compound	symmetry	case	experiment	method	remark	result
TiMg<sub>3</sub>BaN<sub>4</sub>	Cm	-	-	r2SCAN meta-GGA	signs depend on the cell's orientation	d<sub>13</sub> (SHG) 16.2 pm/V; d<sub>32</sub> (SHG) 15.5 pm/V; d<sub>33</sub> (SHG) 7.14 pm/V; d<sub>31</sub> (SHG) -6.45 pm/V; d<sub>11</sub> (SHG) -5.27 pm/V; d<sub>12</sub> (SHG) -2.48 pm/V
Cu<sub>2</sub>CaSiTe<sub>4</sub>	I-42m	-	-	GGA-PBEsol	-	E<sub>f</sub> -0.35 eV/atom
Ga<sub>4</sub>Rh<sub>3</sub>Ru	P4/mmm	-	-	r2SCAN meta-GGA	-	rigidity modulus 95.8 GPa; elastic modulus (E) 250 GPa; Poisson ratio 0.31; crystal density 10.6 g/cm3; bulk modulus 216 GPa; Ranganathan–Ostoja-Starzewski anisotropy index 0.00
InCu<sub>2</sub>Y<sub>2</sub>	Cmmm	-	-	r2SCAN meta-GGA	metallic, and in good metals electrons carry most of the heat	bulk-to-shear modulus ratio 2.73; longitudinal speed of sound 4.13 km/s; shear-wave speed c<sub>s</sub> 2.05 km/s; mean acoustic wave velocity 2.30 km/s; θ<sub>Debye</sub> 247 K; theoretical minimum κ<sub>L</sub> 0.59 W/(m K)
cubic CsF (100) deposited on cubic BaZrO<sub>3</sub> (100)	-	-	-	r²SCAN+rVV10	-	work of separation (WoS) 1.64 J m-2; shortest nearest-neighbour distance across the interface 2.20 Å; interface dipole potential step ΔV -1.76 eV
PdMnO<sub>4</sub>	P-1	-	-	r²SCAN+rVV10	-	highest spin magnetic moment among all atomic sites 2.518 μ_B
Ca4Al6O12(SO4)	I-4	-	-	r2SCAN meta-GGA	-	bulk-to-shear modulus ratio 2.22; longitudinal speed of sound 6.91 km/s; shear-wave speed c<sub>s</sub> 3.66 km/s; mean acoustic wave velocity 4.10 km/s; θ<sub>Debye</sub> 498 K; theoretical minimum κ<sub>L</sub> 1.3 W/(m K)
Y2Pt4In3Sn	P-4m2	-	-	r2SCAN meta-GGA	-	ω<sub>p</sub> 4.02 eV; RMS Fermi velocity 6.36 ×10⁵ m/s; bulk resistivity × electron mean free path 19.9 ×10⁻¹⁶ Ω m²; min. plasma freq. 2.57 eV; largest principal plasma frequency 4.57 eV; product of resistivity and electron mean free path along the most favourable axis 15.2 ×10⁻¹⁶ Ω m²
WIr4	I4/m	-	-	GGA-PBEsol	-	DOS within ~0.2 eV of E<sub>F</sub> 0.830 states/eV per atom
C<sub>15</sub>H<sub>11</sub>Br<sub>2</sub>MnN<sub>3</sub>	C2/c	-	-	r²SCAN with spin–orbit coupling	-	magnetic anisotropy constant K 0.070 MJ/m³; magnetocrystalline anisotropy energy 0.16 meV per magnetic atom
Cs2TlCeSe4	P2/m	-	-	r²SCAN+rVV10	-	E<sub>f</sub> -1.35 eV/atom
palladium(II) fluoride (100)	Pa-3	F-terminated, with Pd beneath, from the bulk band edges	-	HSE06 hybrid DFT	-	conduction band minimum below the vacuum level 4.51 eV
AgAu5In2	Pbam	-	-	r2SCAN meta-GGA	-	Ag 4d contribution to N(E<sub>F</sub>) in states per eV per Ag atom 0.053; Au 5d contribution to N(E<sub>F</sub>) in states per eV per Au atom 0.082; In 5s contribution to N(E<sub>F</sub>) in states per eV per In atom 0.12; In 5p contribution to N(E<sub>F</sub>) in states per eV per In atom 0.43
ScAgS<sub>2</sub>	P-3m1	V<sub>Ag</sub> center, under the most favorable growth conditions for the defect	-	r²SCAN with HSE06 band edges	-	E<sub>f</sub>(q = 0, E<sub>F</sub> = E<sub>VBM</sub>) 0.74 eV; E<sub>f</sub>(q = -1, E<sub>F</sub> = E<sub>VBM</sub>) 0.75 eV
USi3	Pm-3m	+1.5% biaxial strain in the (001) plane, other dimensions held	-	PET-OMat-S (machine-learned potential)	-	total energy per atom referenced to zero strain 5.985 meV per atom; average in-plane stress (tensile positive) 4.106 GPa
CdCu	P4/mmm	-	-	GW (G₀W₀@PBE)	-	calculated bandgap energy 0.00 eV
silver bismuth sulfide	R-3m	-	-	r²SCAN shifted to the HSE06 gap	-	zero-frequency electronic refractive index 3.75; ion-clamped dielectric constant 14.1; refractive index at a wavelength of 589 nm 5.03; Δn (long-wavelength limit) 0.192; birefringence (λ = 589 nm) 0.786; direct optical absorption onset E<sub>onset</sub> at 1 μm⁻¹ 1.85 eV
AlCdCl<sub>4</sub>	P-1	holes	-	r²SCAN with spin–orbit coupling	The holes are so heavy that they may hop rather than move in bands, which the calculation assumes	S (900 K, doping 1e+18 cm⁻³) 789 μV/K; S (900 K, doping 1e+19 cm⁻³) 590 μV/K; S (900 K, doping 1e+20 cm⁻³) 391 μV/K; S (900 K, doping 1e+21 cm⁻³) 185 μV/K
ordered Hf<sub>0.5</sub>Ti<sub>0.5</sub>W<sub>7</sub>	Cmmm	-	-	r2SCAN meta-GGA	-	average atomic basin volume of hafnium from Bader analysis 12.7 Å^3; average atomic basin volume of titanium from Bader analysis 9.6 Å^3; average atomic basin volume of tungsten from Bader analysis 16.8 Å^3
film of cubic InSb (110) on monoclinic Cu<sub>2</sub>SnS<sub>3</sub> (010)	-	-	-	r²SCAN+rVV10 with HSE06 band edges	-	band offset VBM(film) − VBM(substrate) 0.25 eV; band offset CBM(film) − CBM(substrate) -0.27 eV
SnAu<sub>2</sub>Tm<sub>2</sub>	P4<sub>2</sub>/mnm	-	-	r2SCAN meta-GGA	-	per-atom electron population of the occupied Sn(5p) states 3.0; normalized first moment of the occupied Sn 5p projected density of states about E<sub>F</sub> -2.90 eV
Cs3VO2S2	Imm2	-	-	GGA-PBEsol	-	electron band mass 1.71 m₀
Hf3Ta3FeGa2	P-62m	-	-	r2SCAN meta-GGA	-	unsigned quadrupole coupling constant (QCC) of Ta 766 MHz; highest-frequency Ta NQR line 154 MHz; principal component of the electric field gradient at the iron site 8.71 ×10²¹ V/m²; electric field gradient asymmetry η at the iron nucleus 0.00; principal component of the electric field gradient at the gallium site 9.17 ×10²¹ V/m²; electric field gradient asymmetry η at the gallium nucleus 0.01
enargite-type copper thiophosphate	-	-	volume 17.52 Å³/atom (diffraction)	HSE06+D3	-	volume per atom 16.8 Å³/atom
In<sub>x</sub>Ga<sub>1−x</sub>As (x = 0.6875)/In<sub>0.25</sub>Al<sub>0.75</sub>As<sub>0.8125</sub>Sb<sub>0.1875</sub> heterojunction (substrate: InP(001))	-	-	-	HSE06 with spin–orbit coupling	-	band offset CBM(second layer) − CBM(first layer) 0.967 eV; band offset VBM(first layer) − VBM(second layer) 0.207 eV; calculated energy gap of the first layer 0.477 eV; calculated energy gap of the second layer 1.65 eV
RhYbB<sub>4</sub>	Pbam	-	-	r2SCAN meta-GGA	-	interband imaginary permittivity ε″ at 0.5 eV 53; interband imaginary permittivity ε″ at 0.75 eV 37; interband imaginary permittivity ε″ at 1 eV 30; interband imaginary permittivity ε″ at 1.25 eV 21; interband imaginary permittivity ε″ at 1.5 eV 15; interband imaginary permittivity ε″ at 2 eV 17
ReEuBa<sub>2</sub>O<sub>6</sub>	Fm-3m	-	-	r2SCAN meta-GGA	-	principal component of the electric field gradient at the barium site 0.00 ×10²¹ V/m²; principal component of the electric field gradient at the europium site 0.00 ×10²¹ V/m²; principal component of the electric field gradient at the rhenium site 0.00 ×10²¹ V/m²; principal component of the electric field gradient at the oxygen site 1.19 ×10²¹ V/m²; electric field gradient asymmetry η at the oxygen nucleus 0.00; unsigned quadrupole coupling constant (QCC) of O 0.735 MHz
IrTi<sub>3</sub>O	Cmcm	-	-	r2SCAN meta-GGA	-	ω<sub>p</sub>,mid/ω<sub>p</sub>,max (principal values) 0.91; flat-surface solar absorptance 43 %; daylight transmittance at a film thickness of 10 nm 22 %; LSPR quality factor −ε′/ε″ (λ = 633 nm) 0.00; reflectance R at λ = 633 nm 54 %; reflectance difference between polarizations at 633 nm 5 points
orthorhombic IrSi (010) deposited on monoclinic ZrSe<sub>3</sub> (001)	-	-	-	r²SCAN+rVV10	this method failed a lab check: work of separation	work of separation (WoS) 1.22 J m-2
inverse spinel nickel gallate	Imma	-	-	r2SCAN meta-GGA	-	net magnetic moment μ 0.00 Bohr magnetons per atom
Rb3NaNp3S8	R-3m	-	-	r²SCAN+rVV10	-	principal component of the electric field gradient at the rubidium site -5.25 ×10²¹ V/m²; electric field gradient asymmetry η at the rubidium nucleus 0.70; unsigned quadrupole coupling constant (QCC) of Rb 16.9 MHz; highest-frequency Rb NQR line 9.13 MHz; principal component of the electric field gradient at the sodium site 0.41 ×10²¹ V/m²; electric field gradient asymmetry η at the sodium nucleus 0.09
AuGeAs<sub>2</sub>	C2/m	at a pressure of 5 GPa	-	r2SCAN meta-GGA	-	largest Ge–ligand distance in the first coordination shell 2.727 Å; volume change -5.926 %